Calculated properties

Boltzmann equation in PET-MAD (on a structure that the potential relaxed and DFT didn't) run on α-sodium aluminate (#166), temperature: 300 finished: mean free path above which phonons carry half of the heat at 300 K (Boltzmann transport, machine-learned potential) = 13.3 nm
HSEsol run on KNbO2 (#194) finished: mean atomic volume = 12.2 Å³/atom
PBE+D3(BJ) run on chromium nitride (CrN) (#139) finished: mass density = 5.902 g/cm3, mean nearest-neighbor separation = 1.918 Å, cell length a = 2.634 Å, unit cell dimension c = 10.70 Å, mean Cr-site bond distance (CN = 4) = 1.918 Å; vs experimental value: CrN (fcc, Fm-3m): density 6.12 g/cm³
r²SCAN run on Li4ZnPF3 (Cmcm) finished: mass density = 3.06 g/cm3, energy relative to competing phases = 87 meV atom⁻¹, E_coh = 3.78 eV/atom
HSE06+D3 run on tetragonal SiS2 (I-42d) finished: calculated smallest valence-to-conduction band separation at the same k-point = 3.94 eV, mass density = 2.45 g/cm3, energy relative to competing phases = 8 meV atom⁻¹; vs experimental value: SiS2 (Ibam): density 2.02 g/cm³ (298 K)
r²SCAN run on Li2BC3N3 (#59) finished: net magnetization = 0.00 Bohr magnetons per atom
GW (G0W0@r2SCAN) run on Ga2TeSe2 (#9) finished: calculated VBM–CBM gap = 2.33 eV
r2SCAN+rVV10 run on CaFeO2Br (#63) finished: mass density = 4.33 g/cm3, energy relative to competing phases = 33 meV atom⁻¹, E_coh = 5.07 eV/atom
PBEsol run on rock-salt YS (Fm-3m), -1% uniaxial strain along [110] finished: lowest Γ-point phonon frequency excluding acoustic modes (imaginary reported as negative) = 298.0 1/cm, EPC constant λ = 0.602, mean free path of electrons at 300 K = 5.204 nm
r²SCAN run on zinc gallium telluride (ZnGa2Te4) (#121) finished: net magnetization = 0.00 Bohr magnetons per atom
r²SCAN run on NaInSe2 (#166) finished: clamped-ion permittivity ε∞ computed with the r2SCAN functional = 6.47
PBE+D3(BJ) run on SrH2 (Fm-3m) finished: calculated lowest direct band-gap energy E_dir = 2.933 eV
PBE run on ordered Sc0.5In0.5N (#123), +3.6% [001]/[110] shear strain finished: strain energy per atom = 6.356 meV atom⁻¹, shear stress = 4.589 GPa
r²SCAN run on SrTc2P2 (#139) finished: formation energy from the elements = -0.84 eV/atom
r²SCAN run on Co8Al3B6 (Cmmm) finished: formation energy from the elements = -0.32 eV/atom
PBE+SOC run on lithium iodide (LiI) (#186), +4.5% [11-20]/[0001] shear strain finished: strain energy per atom = 0.796 meV atom⁻¹, shear stress = 0.165 GPa
r²SCAN run on LaLuAl2O6 (Imm2) finished: mass density = 7.36 g/cm3, E_coh = 6.81 eV/atom
PBEsol run on Sc2GaN3 (I4/mmm) finished: lowest Γ-point phonon frequency excluding acoustic modes (imaginary reported as negative) = 68.20 1/cm
AFQMC on cohesion (against r2SCAN) run on Li4BaP2 (R-3m) finished: ΔE_coh (AFQMC − DFT) = 0.07 eV/atom
PBEsol on HSE06 bands + SOC run on ordered Mg0.5Zn0.5O (#166), +1.5% (0001) biaxial strain finished: isotropically averaged electron mobility μe at 300 K = 229.1 cm² V⁻¹ s⁻¹, directionally averaged electron mobility in the plane of the applied strain at T = 300 K = 220.8 cm² V⁻¹ s⁻¹, 300 K electron mobility, perpendicular to the plane of strain = 245.9 cm² V⁻¹ s⁻¹
r²SCAN run on Na2LiAuS2 (Ibam) finished: mass density = 4.17 g/cm3, energy relative to competing phases = 26 meV atom⁻¹, E_coh = 3.26 eV/atom
PBEsol run on rock-salt zinc oxide (#225) finished: bulk modulus K = 188 GPa; vs experimental value: bulk modulus 202.5 GPa (powder, 300 K, high-pressure X-ray diffraction)
r2SCAN, from the Fermi surface run on Mn5Si3-type Zr5Si3 (#193) finished: ⟨ωp⟩ = 2.78 eV
an independent-particle absorption spectrum (r2SCAN, shifted to HSE06's gap) run on Ca3Sn12(BO3)10 (P-1) finished: birefringence Δn at 589 nm = 0.116, index of refraction at 589 nm = 1.98, calculated absorption onset offset E_onset − Eg = 0.11 eV
HSEsol run on RbAlTeS (#9) finished: net magnetization = 0.00 Bohr magnetons per atom
r2SCAN+rVV10 run on MnZrTe3 (#148) finished: mass density = 6.12 g/cm3, energy relative to competing phases = 62 meV atom⁻¹, E_coh = 4.19 eV/atom
r2SCAN+U run on Pb2V3O9 (P1) finished: mass density = 6.19 g/cm3, energy relative to competing phases = 0 meV atom⁻¹
r2SCAN+rVV10 run on Y2FeC4 (Ibam) finished: incompressibility = 156 GPa, shear modulus μ = 71 GPa, Young's modulus (Y) = 184 GPa
PET-MAD-S 1.6 (machine-learned potential) run on TaWAl4 (#123) (remark: without LO-TO splitting) finished: highest phonon wavenumber at q = 0 (without LO–TO splitting) = 372 1/cm
PBEsol run on half-Heusler lithium zinc phosphide, pressure: 12 GPa finished: lowest Γ-point phonon frequency excluding acoustic modes (imaginary reported as negative) = 290.6 1/cm, directionally averaged lattice thermal conductivity κL at 300 K = 30.28 W m⁻¹ K⁻¹, mean κ_lat of the monoisotopic crystal at T = 300 K = 31.81 W m⁻¹ K⁻¹
PBEsol run on Th2(CN2)N2 (#64) (remark: without LO-TO splitting) finished: highest phonon wavenumber at q = 0 (without LO–TO splitting) = 1986 1/cm
RPBE+U run on tetragonal BaTiO3 (P4mm) finished: relative permittivity εr (electronic contribution, averaged over directions) = 5.262, n∞ (orientational average) = 2.294, optical anisotropy Δn (ne − no) = -0.145; vs experimental value: electronic permittivity 5.8 (from n squared), refractive index 2.4 (average), size of the birefringence 0.055 (tetragonal, single crystal, 298 K, negative, n_c - n_a = -0.055)